formula  symmetry  case  method  remark  result  observed
Zr-doped Cu (0.11% Zr, grain size d = 120 nm, Σ5(310) GBs)  -  -  Ours   (PBE) with saddles  -  activation energy of the metal in the covered boundary 1.35 eV; solute left in the grains 0.014 at%; log10 of the lifetime in hours 6.38  -
MoMn  Pm-3m, no. 221  -  DFT (PBE)  -  density 9.30 g/cm³; energy above competing phases 194 meV/atom; cohesive energy 4.95 eV/atom; states at Fermi level 1.34 per eV per atom  -
Na3CaW4O7N5  P1, no. 1  -  r2SCAN+rVV10  -  formation energy -1.7 eV per atom  -
GaBAs2  R3m, no. 160  +1.5% uniaxial strain along [0001]  DFT (PBEsol)  -  mean transverse strain -0.288 %  -
Pt2Tl  Fd-3m, no. 227  -  r2SCAN meta-GGA  -  formation energy -0.1 eV per atom  -
La2YbRu2  Cmmm, no. 65  -  DFT (PBE)  -  net magnetic moment 0.0 μB per atom  -
Cs2FeF6  I4/mmm  -  r2SCAN meta-GGA  -  calculated least direct gap 0.51 eV  -
rock-salt ScSe  Fm-3m, no. 225  -0.75% uniaxial strain along [110]  DFT (PBEsol)  -  density 5.255 g/cm³; mean distance to the nearest neighbour 2.694 Å; shortest distance from Se to its first shell of neighbours 2.694 Å; longest distance from Se to its first shell of neighbours 2.698 Å; mean transverse strain 0.261 %  -
LiMgBO3  Cm, no. 8  -  r2SCAN meta-GGA  -  density 2.65 g/cm³; cohesive energy 5.65 eV/atom  -
Cu2HfZrSe4  P3m1, no. 156  -  r2SCAN meta-GGA  -  bulk modulus 87 GPa  -
CaGe2Cl4  P-3m1, no. 164  -  r2SCAN meta-GGA  -  net magnetic moment 0.0 μB per atom  -
InSe  -  sheet, two layers, turned 180°, Se over a hollow  PBE+D3(BJ)  -  binding energy of the two layers 0.299 J/m²  -
Nb2CN  P3m1, no. 156  -  PET-OMat-S (machine-learned potential)  -  volume 14 Å³ per atom  -
ZrCoAs  F-43m, no. 216  -  HSE06 hybrid DFT  -  calculated band gap 1.9 eV  -
pyrite FeS2  -  -  DFT (PBEsol)  without LO-TO splitting  highest zone-center phonon frequency 441 cm⁻¹  highest zone-centre phonon 430 cm⁻¹ (pyrite, cubic, single crystal, 300 K, micro-Raman)
SnSiO4  Cmmm, no. 65  -  SevenNet-l3i5+D3(BJ) (machine-learned potential)  -  formation energy -2.1 eV per atom  -
La2RhN3  Immm, no. 71  -  PBEsol with the coupling to phonons  -  Sommerfeld coefficient γ 8.30 mJ/(mol K²)  -
wurtzite BP  P63mc, no. 186  -  HSE03  -  calculated smallest direct gap 3.432 eV  BP (F-43m): smallest direct gap 4.25 eV (film, photo- and electroreflectance)
BV2  P-3m1, no. 164  -  r2SCAN meta-GGA  -  lowest optical phonon at the zone centre (negative if imaginary) 244.9 cm⁻¹  -
BaB2S4  P4/nbm, no. 125  -  r2SCAN+rVV10  -  density 3.23 g/cm³; energy above competing phases 32 meV/atom; cohesive energy 5.01 eV/atom  -
V2MoB6  R-3m, no. 166  -  DFT (PBEsol)  -  volume 8 Å³ per atom  -
LaB6  Pm-3m, no. 221  -  r2SCAN meta-GGA  -  formation energy -0.6 eV per atom  formation enthalpy -0.5928 eV/atom (298 K, solution calorimetry in Pt)
NiCuAl  P3m1  -  DFT (PBEsol)  -  lowest optical phonon at the zone centre (negative if imaginary) 111.7 cm⁻¹; resistivity from phonons at 300 K (in the basal plane) 8.865 μΩ cm; resistivity from phonons at 300 K (along c) 6.215 μΩ cm; electron-phonon coupling constant λ 0.218; electrons' mean free path at 300 K 11.85 nm  -
half-Heusler YPtSb  -  at 1.5 GPa  DFT (PBEsol)  -  lowest optical phonon at the zone centre (negative if imaginary) 136.6 cm⁻¹; mean lattice thermal conductivity at 300 K 6.044 W/(m K); mean lattice thermal conductivity at 300 K with a single isotope of each element 6.071 W/(m K)  -
Rb2KBiF6  Fm-3m, no. 225  -  DFT (PBE)  -  density 3.93 g/cm³; energy above competing phases 10 meV/atom; cohesive energy 3.81 eV/atom  -
ScTi3O6  I213, no. 199  -  r2SCAN+U+rVV10  -  formation energy -3.3 eV per atom  -
Ag2GeTe3  Cc, no. 9  -  r2SCAN meta-GGA  -  volume 31 Å³ per atom  -
SrZnSi2N4  P21, no. 4  -  r2SCAN meta-GGA  -  net magnetic moment 0.0 μB per atom  -
Ta14Re2PdSe2  I4/mmm, no. 139  -  r2SCAN meta-GGA  -  formation energy -0.3 eV per atom  -
TiMoN2  Imm2, no. 44  -1.6% biaxial strain in the (001) plane  DFT (PBE)  -  volume 10 Å³ per atom  -
kotulskite (PdTe)  -  at 1 GPa  PET-OMAD-S (machine-learned potential)  -  lowest optical phonon at the zone centre (negative if imaginary) 86.26 cm⁻¹  -
AgInP2Se6  R3, no. 146  -  r2SCAN+rVV10  -  net magnetic moment 0.0 μB per atom  -